Calculated properties

compound & symmetry & case & experimental value & theory & mean atomic volume [Å^3/atom] \\
\hline
AlNb$_{15}$ & Pm$\bar{3}$m & - & - & MACE-MPA-0 (machine-learned potential) & 18 \\
Co$_{2}$B & I4/mcm & - & volume = 8.85 Å³/atom (diffraction) & r²SCAN & 9 \\
In$_{2}$BeTe$_{4}$ & I$\bar{4}$ & - & - & r2SCAN+rVV10 & 32 \\
W$_{2}$ZnSrO$_{8}$ & I$\bar{4}$ & - & - & r2SCAN-L & 13 \\
WNbSe$_{2}$Te$_{2}$ & P3m1 & +0.5% biaxial strain in the (0001) plane & - & r2SCAN+rVV10 & 24 \\
Cd$_{2}$AuAg & Fm$\bar{3}$m & - & volume = 18.35 Å³/atom (diffraction) & r²SCAN & 19 \\
TiSc$_{2}$O$_{5}$ & Cmc2$_{1}$ & - & - & r2SCAN+rVV10 & 12 \\
Al$_{3}$PtRu$_{2}$ & Cmmm & at 1.5 GPa & - & MS-B86bl & 13 \\